Simulation summary

monoclinic YOF (space group P21/c, no. 14); r²SCAN; V(300 K) 14.32 A^3/atom; crystal density (300 K) 4.79 g/cm3; static bulk modulus 129 GPa; bulk modulus B at 0 K 126 GPa; bulk modulus B at 300 K 125 GPa; Cp(300 K) 62.4 J/(mol K) [observed: YOF (R-3m): volume 13.10 Å³/atom (diffraction); YOF (phase not stated): density 5.18 g/cm³]
Ti2AlC MAX phase; r²SCAN; V(300 K) 13.99 A^3/atom; crystal density (300 K) 4.00 g/cm3; static bulk modulus 146 GPa; bulk modulus B at 0 K 143 GPa; bulk modulus B at 300 K 141 GPa; Cp(300 K) 79.6 J/(mol K) [observed: density 4.1 g/cm³ (211 MAX phase), bulk modulus 144 GPa (MAX phase), heat capacity 78 J/(mol K) (ceramic, 298 K)]